Simulation summary

Compound & Space group & System & Method & Remark & Result & experiment \\
\hline
Hf$_5$Fe$_4$In & P4/mmm & - & r²SCAN & - & electrons per atom (filled shells, Hf 5d) 3.1; band centre from the Fermi level (filled shells, Hf 5d) -2.32 eV; electrons per atom (filled shells, Fe 3d) 6.9; band centre from the Fermi level (filled shells, Fe 3d) -1.70 eV; electrons per atom (filled shells, In 5s) 1.0; band centre from the Fermi level (filled shells, In 5s) -6.47 eV & - \\
V$_2$Cr$_3$Si & P$\bar{3}$m1 & - & r²SCAN & - & volume 12.7 Å³/atom & - \\
amorphous Ti$_{0.88}$Al$_{0.12}$O$_{1.94}$ & - & - & r2SCAN+rVV10 & a learned potential made the glass & harmonic heat capacity (100 K) 0.236 J/(g K); harmonic heat capacity (150 K) 0.392 J/(g K); harmonic heat capacity (200 K) 0.519 J/(g K); harmonic heat capacity (250 K) 0.615 J/(g K); harmonic heat capacity (300 K) 0.688 J/(g K); harmonic heat capacity (400 K) 0.782 J/(g K) & - \\
Cu$_2$Ag$_6$Zn$_3$Si$_2$ & I4/mmm & - & r²SCAN & - & net magnetic moment 0.00 μB/atom & - \\
Cu$_5$O$_4$(AsO$_4$)$_2$ & P$\bar{1}$ & - & r²SCAN & - & volume 11.6 Å³/atom & volume = 11.95 Å³/atom (diffraction) \\
Y$_3$Ag$_2$In & P4/mmm & - & r²SCAN & - & resistivity times mean free path, ρλ (along c) 18.56 10⁻¹⁶ Ω m² & - \\
Ge$_6$W$_8$Mo$_3$As$_6$Te$_5$Se$_2$S$_{15}$ & P3 & - & r2SCAN+rVV10 & - & free path beyond which half of the heat is carried at 300 K by the Boltzmann equation in r2SCAN 196.5 nm; mean lattice thermal conductivity with one isotope of each element at 300 K by the Boltzmann equation in r2SCAN 26.02 W/(m K); share of the heat-carrying phonons' scattering that is by four-phonon collisions at 300 K by the Boltzmann equation in r2SCAN 10.0 % & - \\
Cs$_3$Ac(PO$_4$)$_2$ & P2$_1$/m & - & r²SCAN & - & electrons per atom (filled shells, P 3p) 1.1; band centre from the valence band top (filled shells, P 3p) -4.51 eV; electrons per atom (filled shells, O 2p) 5.0; band centre from the valence band top (filled shells, O 2p) -2.22 eV & - \\
Sr$_2$FePdO$_6$ & R$\bar{3}$ & - & r2SCAN+U & - & mean phonon frequency (Sr) 126 cm-1; mean phonon frequency (Fe) 226 cm-1; mean phonon frequency (Pd) 246 cm-1; mean phonon frequency (O) 355 cm-1 & - \\
Ca$_5$(BO$_3$)$_3$F & Cm & substitutional Li on the Ca site, Wyckoff position 4b at (0.23, 0.18, 0.64), most favourable chemical potential limit for the defect & r2SCAN with HSE06 band edges & further charges may be stable & formation energy with Fermi level at valence band top (charge 0) 0.93 eV; formation energy with Fermi level at valence band top (charge -1) 2.65 eV & - \\
Pd$_4$ZnAl$_3$ & R3 & - & r²SCAN & - & phonon-limited resistivity at 300 K along the best direction in r2SCAN 13.91 μΩ cm; ratio of the highest to the lowest resistivity by direction in r2SCAN 1.03; phonon-limited resistivity at 77 K by Ziman's formula in r2SCAN 2.13 μΩ cm; rise of the phonon-limited resistivity with temperature at 300 K in r2SCAN 0.369 % per K; Drude lifetime of the electrons at 300 K in r2SCAN 10.9 fs; plasma energy in r2SCAN 5.66 eV & - \\
Mn$_2$Pd$_5$Au$_5$ & C2/m & - & r²SCAN & - & calculated band gap 0.00 eV & - \\
LaAu$_2$AgZn$_2$ & P$\bar{3}$m1 & in the SrAu$_2$AgZn$_2$ lattice & r²SCAN & - & phonon-limited resistivity at 300 K 39.7 μΩ cm & - \\
face-centered cubic Ag (111) deposited on cubic BeS (110) & - & - & r2SCAN+rVV10 with HSE06 band edges & this method failed a lab check: a barrier's change between two metals on one substrate & electron barrier 1.34 eV; hole barrier 2.74 eV & - \\
MgGa$_5$ & Cm & - & r²SCAN & - & width of hyperbolic range 0.00 eV; mean interband ε2 from 800 to 2500 nm 107 & - \\
Sc$_{0.65}$In$_{0.35}$NbO$_4$ & P2/c & random mixed crystal & HSE & - & calculated band gap 5.04 eV & - \\
BaMg$_3$(CO$_3$)$_4$ & R32 & O vacancy, 18f site at (0.01, 0.22, 0.2), most favorable growth conditions for the defect & r2SCAN with HSE06 band edges & further charges may be stable & formation energy with Fermi level in mid gap 2.20 eV & - \\
Ra$_2$ScO$_3$F & I4mm & - & r²SCAN & - & rms displacement at 298 K (F, c) 0.104 Å; rms displacement at 298 K (F, perpendicular to c) 0.130 Å & - \\
HB3O5 & P21 & - & r²SCAN & - & density 2.95 g/cm³; energy above competing phases 42 meV/atom; cohesive energy 6.17 eV/atom & - \\
C$_{10}$H$_{10}$O$_4$ & P$\bar{1}$ & - & r2SCAN+rVV10 & - & mean Bader charge (C) 0.35 e; mean Bader charge (H) 0.14 e; mean Bader charge (O) -1.22 e & - \\
YAu$_2$ & I4/mmm & - & vdW-DF3-opt2 & - & formation energy -0.91 eV/atom & formation enthalpy = -253.8 kJ/mol (high-temperature direct synthesis calorimetry) \\
tetragonal VPdAl2 & No. 123 & - & r²SCAN & - & quadrupole coupling size (Pd) 109 MHz; highest NQR line (Pd) 32.8 MHz; field gradient Vzz (Al) -1.13 ×10²¹ V/m²; field gradient's asymmetry (Al) 0.00; quadrupole coupling size (Al) 3.99 MHz; highest NQR line (Al) 1.20 MHz & - \\
Ag$_3$SnF$_7$ & Cm & - & r²SCAN & - & mean electron effective mass 0.46 m_e & - \\
Cs$_2$VF$_6$ & Fm$\bar{3}$m & substitutional Cr on the vanadium site, 1-in-4 replacement & PBEsol+DMFT & - & largest lasting moment of a d shell in the paramagnet 2.913 μB; largest instantaneous moment of a d shell 3.033 μB & - \\